Computed values

Nb3Au2 (I4/mmm); r2SCAN meta-GGA; dν/dP of the highest-wavenumber mode 2.0 cm-1/GPa; Grüneisen parameter γi of the highest-wavenumber mode 1.49; minimum mode Grüneisen parameter γ_min (ω ≥ 50 cm-1) 1.49; bulk modulus B 186 GPa
Ga₄Zr₅ (P6₃/mcm, no. 193), neutral gallium monovacancy, 2b site (0, 0, 0), under Ga-rich conditions; r2SCAN meta-GGA; unrelaxed defect formation energy 1.45 eV; net magnetic moment change Δμ 0.0 μ_B
Au₃CuGa (P1̄, no. 2); r2SCAN meta-GGA; elastic constant C24 -0.7 GPa; elastic constant C25 1.6 GPa; elastic constant C26 7.4 GPa; elastic constant C34 1.6 GPa; elastic constant C35 5.3 GPa; elastic constant C36 -2.2 GPa
MgMoN2 (P63/mmc), N 1s core level; HSE06 hybrid DFT; binding energy relative to the valence band maximum 396.52 eV
Mg2Ga2S2Se3, Cl substituting for S in a sheet, 12.5% Cl; HSE06 hybrid DFT (remark: doubtful); total spin magnetic moment of the cell 0.045 μ_B; largest on-site spin moment 0.021 μ_B
Cr₂S₆Ti (C2/m, no. 12), uniaxially strained by +1.5% along [010]; HSE06 hybrid DFT; total magnetic moment per atom 0.51 μ_B/atom
FeTe3O7Cl (P21/c); r²SCAN+U+rVV10; nearest-neighbour bond length d(Fe–O) 1.86 angstrom; nearest-neighbour bond length d(Te–O) 1.87 angstrom; nearest-neighbour bond length d(Te–Cl) 3.04 angstrom
ferroelectric orthorhombic HfO₂, strontium atom occupying a hafnium lattice site paired with a titanium atom occupying a hafnium lattice site; HSE06 hybrid DFT (remark: the host may rearrange around Sr_Hf–Ti_Hf(+2); the host may rearrange around Sr_Hf–Ti_Hf(+1)); transition level ε(+2/+1) measured from the VBM 0.51 eV; transition level ε(+2/+1) measured down from the CBM 5.58 eV
Si₀.₈Dy₀.₂O₁.₉ deposited on 4H-SiC; dielectric-dependent PBE0 (remark: a learned potential made the glass; 4f levels left out); theoretical band gap of the dielectric 8.268 eV
Hg3MoTe2F6 (C2/m); r²SCAN+U+rVV10; Hg 5d orbital occupancy per atom 9.9; mean energy of the filled mercury 5d states measured from the valence band edge -6.58 eV; Mo 4d orbital occupancy per atom 3.4; mean energy of the filled molybdenum 4d states measured from the valence band edge -3.83 eV; Te 5s orbital occupancy per atom 1.9; mean energy of the filled tellurium 5s states measured from the valence band edge -11.35 eV
LiNbO3-type MnO₃Sn; r²SCAN+U; Néel temperature TN 39 K; molecular-field ordering temperature 58 K; Curie–Weiss temperature -77 K; total magnon bandwidth W_mag 6.2 meV; speed of the fastest magnons 2.2 km s⁻¹; smallest spin wave velocity 1.7 km s⁻¹ [experiment: MnO3Sn (corundum, R-3c): Curie-Weiss temperature = -190 K (powder, high-pressure phase, fit above 50 K)]
Ba2Ta15O32 (R-3), (0001) surface, ending in half a plane of Ta over Ba; r2SCAN meta-GGA; surface energy σ 1.02 J/m²
Ag₂CaSe₄Sn (I222, no. 23); HSE06 hybrid DFT; theoretical bandgap 0.77 eV
C₈H₁₈Cu₃N₁₂O₆S₂(101̄) slab (P1̄, no. 2), top layer N, then CuHO, from the bulk band edges; HSE06 hybrid DFT; conduction band minimum below the vacuum level 3.97 eV
Nb₄RuTa₄ (I4/mmm, no. 139); PBEsol + spin-orbit coupling; electron–phonon coupling constant λ 0.61; proportion of the total e-ph coupling strength λ carried by the three lowest-lying branches 19 %; superconducting transition temperature 2.9 K; superconducting critical temperature Tc (anisotropic calculation) 3.0 K; McMillan Tc 3.2 K; Tc (Allen-Dynes) 3.3 K
Ag₂SSnTe₃Zn (Cm, no. 8); r²SCAN+rVV10; theoretical bandgap 0.00 eV
Ga₂Ti₈W (C2/m, no. 12); r2SCAN meta-GGA; bare plasma frequency ωpl 1.53 eV; root-mean-square Fermi velocity 1.35 ×10⁵ m/s; ρ·λ 30.6 ×10⁻¹⁶ Ω m²; lowest Drude plasma frequency 1.31 eV; maximum plasma energy ħω_p 1.75 eV; electrical resistivity times electron mean free path (ρ·λ) for transport along the best axis 24.2 ×10⁻¹⁶ Ω m²
Al₂Ba₅Ge₇ (C2/m, no. 12); r2SCAN meta-GGA (remark: metallic, and in good metals electrons carry most of the heat); Pugh's ratio B/G 1.47; longitudinal wave speed cL 3.92 km s⁻¹; shear-wave speed cs 2.34 km s⁻¹; mean acoustic wave velocity 2.59 km s⁻¹; θ_Debye 251 K; minimal lattice thermal conductivity (k_min) 0.51 W m-1 K-1
MnRuV₂ (P4/mmm, no. 123); r2SCAN meta-GGA; atomic volume 13.3 Å³/atom
O₂Zr (C2/m, no. 12); r2SCAN meta-GGA (remark: without LO-TO splitting); ω_max(Γ) 814 cm⁻¹ [experiment: O2Zr (monoclinic, P21/c): highest zone-centre phonon = 753 cm⁻¹ (powder, Raman spectroscopy)]
AsBa₄OSb (I4mm, no. 107); r²SCAN and r²SCAN+rVV10; high-frequency dielectric constant 7.72; ionic permittivity 18.1; RI 2.78; birefringence magnitude 0.051; reflectivity below the band gap 0.221; high-frequency polarizability α∞ 39.8 Å³ per formula unit
Mo₂O₁₁P₂ (P2₁/m, no. 11); r2SCAN meta-GGA; average Bader volume of Mo 8.7 Å3; average Bader volume of P 2.7 Å3; average Bader volume of O 15.6 Å3
Ca₂InNi₂ (C2/c, no. 15); r2SCAN meta-GGA; average Bader volume of Ca 14.6 Å3; average Bader volume of Ni 22.8 Å3; average Bader volume of In 29.4 Å3
AlGa₄In₂Sb₇ (R3m, no. 160), under biaxial strain of +1.5% in the (112̄0) plane; r2SCAN meta-GGA; lattice parameter along the a axis 4.471 angstrom; unit-cell parameter c 77.14 angstrom; calculated density 5.237 g/cm³; average nearest-neighbor distance 2.704 angstrom; minimum distance from In to its nearest neighbors 2.784 angstrom; longest In bond length in the first coordination shell 2.864 angstrom